Calculated properties

[DFT (r2SCAN)] cubic Ra2ZrSnO6 (Fm-3m, #225): energy above the convex hull = 0.0 meV per atom, E_coh = 5.86 eV/atom, ρ_calc = 8.44 g/cm^3, E_form (SOC) = -2.964 eV/atom
[DFT-PBEsol] ZrFe2Ga (Fm-3m): net magnetization = 0.2 μ_B/atom
[DFT (r2SCAN)] W0.59Ni0.23P0.18 glass (remark: a learned potential made the glass): volumetric mass density = 14.967 g/cm^3, mean coordination number ⟨r⟩ = 12.017, average nearest-neighbor bond length = 2.716 Å, ΔEf = 0.060 eV/atom
[DFT (r2SCAN)] tetragonal ordered ZnIn0.5Ga4.5 (I4_1/amd, #141): CIELAB lightness L* = 94, a* value = 0.00, b* = 0.00, chroma C* = 0.00
[r2SCAN+D3(BJ)-ATM] monoclinic La4N2S3 (C2/c, #15): one-third of the trace of the high-frequency dielectric tensor = 6.323, polarization-averaged long-wavelength refractive index = 2.515
[DFT (r2SCAN)] tetragonal zinc silicon nitride(101) (I-42d, #122), half a plane of N termination above Zn: outward relaxation of surface N atoms relative to the slab center = -0.03 Å
[hybrid DFT (HSE06)] rhombohedral MnTi3(PO4)6 (R3, #146): calculated Eg = 0.6 eV
[r2SCAN+rVV10] triclinic C30H28N2O4 (P-1, #2): mean C Bader volume = 9.4 Å³, mean H Bader volume = 6.5 Å³, mean O Bader volume = 18.3 Å³, mean N Bader volume = 10.5 Å³
[DFT (r2SCAN)] monoclinic NaLi3H4Se4 (P2, #3): one-third of the trace of the high-frequency dielectric tensor = 3.138, polarization-averaged long-wavelength refractive index = 1.771
[r2SCAN+rVV10 with HSE06 band edges] BeS (110) (F-43m) with a BaMg2Sb2 (0001) (P-3m1) overlayer: hole barrier from BaMg2Sb2 into BeS = 2.83 eV, electron barrier from BeS into BaMg2Sb2 = -0.09 eV
[PET-MAD-S 1.6 (machine-learned potential)] tetragonal Mg2PtAg (P4/mmm, #123): softest optical mode frequency at q = 0 (negative if unstable) = 84.24 cm^-1
[r2SCAN+rVV10] hexagonal ordered W0.25Mo0.75S2 (P-6m2, #187), evaluated at temperature T = 600 K: median vg (heat carriers, highest-κ direction) = 2.9 km s⁻¹, median phonon scattering time for heat-carrying modes in the direction of best heat conduction = 21 ps
[MACE-MPA-0 (machine-learned potential)] ZrRuCuAl (F-43m): softest optical mode frequency at q = 0 (negative if unstable) = 117.9 cm^-1
[DFT (r2SCAN)] tetragonal CaRhSb2 (P4/nmm, #129): real relative permittivity (n² − k²) at 633 nm = -5.4, dielectric loss factor ε″ at 633 nm wavelength = 16
[r2SCAN+U] columbite-type nickel metavanadate (Pbcn, #60): cell volume per atom = 10 Å3/atom; vs expt.: NiV2O6 (P-1): volume 10.88 Å³/atom (diffraction)
[r2SCAN+rVV10] monoclinic Ag2HgSiTe2Se2 (C2, #5): average partial charge on silver by Bader partitioning = 0.24 e, average partial charge on mercury by Bader partitioning = 0.29 e, average partial charge on silicon by Bader partitioning = 1.56 e, average partial charge on tellurium by Bader partitioning = -0.30 e, average partial charge on selenium by Bader partitioning = -0.86 e
[HISS] orthorhombic Mo2Pb3Sb (Fmm2, #42), in the unit cell of Mo2Sn3Sb: electronic DOS in a window of about ±0.2 eV centered on the Fermi energy = 0.303 states/eV per atom
[r2SCAN+rVV10] triclinic Rb12Th6Se19 (P-1, #2): net magnetization = 0.0 μ_B/atom
[r2SCAN+rVV10] amorphous W33Te67 oxide (remark: a learned potential made the glass): volumetric mass density = 5.863 g/cm^3, E = 41.862 GPa, mean number of nearest neighbours around a cation = 4.580, average nearest-neighbor bond length = 1.936 Å, ΔEf = -1.539 eV/atom
[r2SCAN on a learned potential's paths] BN (F-43m), N migration by the vacancy mechanism, charge: -3, path: the easiest: migration barrier Em = 5.31 eV
[DFT (r2SCAN)] ScPd6Cu5 (Cmmm): stiffness matrix element C44 = 94.9 GPa, stiffness matrix element C55 = 92.4 GPa, stiffness matrix element C66 = 19.7 GPa
[r2SCAN with HSE06 band edges] wolframite-type gallium tantalate (P2/c, #13), F atom occupying an O lattice site (F_O), Wyckoff site 4g, x = 0.23, y = 0.11, z = 0.92: 300 K emission peak width (FWHM) for capture of a VBM hole by the 0 charge state = 0.70 eV
[GLLB-SC] tetragonal BaBiSe2F (P4/nmm, #129), uniaxial [110] strain of +1.5%, laterally clamped: direction-averaged hole mass mh (harmonic mean) = 0.328 mₑ
[r2SCAN+U] monoclinic Na4Cu3GaO8 (P2/m, #10): net magnetization = 0.0 μ_B/atom
[r2SCAN+rVV10] K7ZrP4 (Pmn21): local magnetic moment on Zr = -0.05 μ_B
[r2SCAN+U] orthorhombic PbZnNiO4 (Imma, #74): electron DOS effective mass = 0.25 mₑ, CB effective density of states at room temperature = 3.1e+18 cm^-3, energy separation to the next conduction band of the same spin = 1.96 eV, effective mass of a hole (m*h) = 2.2 mₑ, mdh* = 5.8 mₑ, effective valence band density of states (300 K) = 3.5e+20 cm^-3
[DFT (r2SCAN)] tetragonal YMgPd6 (P4/mmm, #123): elastic shear modulus = 43.1 GPa, E = 117 GPa, negative ratio of transverse to axial strain = 0.36, ρ_calc = 9.62 g/cm^3, bulk modulus B = 138 GPa, universal anisotropy index A^U = 2.0
[DFT (r2SCAN)] orthorhombic LaNiCu2 (Cmcm, #63): occupation n_3d per Cu atom = 9.7, Cu 3d-band center vs. EF (occupied states) = -3.06 eV
[DFT (r2SCAN)] trigonal Ba3Pt2ScO9 (P-3m1, #164): E_f = -2.2 eV/atom
[r2SCAN+U] tetragonal CeU4O10 (I4/mmm, #139): magnitude of the Ce spin magnetic moment with spin-orbit coupling = 0.54 μ_B, magnitude of the U spin magnetic moment with spin-orbit coupling = 1.50 μ_B, spin contribution to the total magnetic moment with SOC = 7.47 μB per formula unit
[r2SCAN + spin-orbit coupling] hexagonal cadmium selenide (P6_3mc, #186) (remark: The undoped crystal's own electrons and holes change the coefficient by 10 μV/K or more up to 10¹⁸ per cm³ at 900 K, and the second set's often at heavier doping and lower temperature too. Those values hang on the gap, and on giving electrons and holes the same relaxation time. r2SCAN usually makes a gap too narrow. HSE06 gives these bands a gap of 1.43 eV): intrinsic thermopower at 600 K with a scattering rate proportional to the density of states = -820 μV/K, intrinsic thermopower at 900 K with a scattering rate proportional to the density of states = -539 μV/K
[DFT (r2SCAN)] orthorhombic Sr2Ir5Ga4 (Fmmm, #69): mean Sr Bader volume = 17.9 Å³, mean Ir Bader volume = 23.4 Å³, mean Ga Bader volume = 14.0 Å³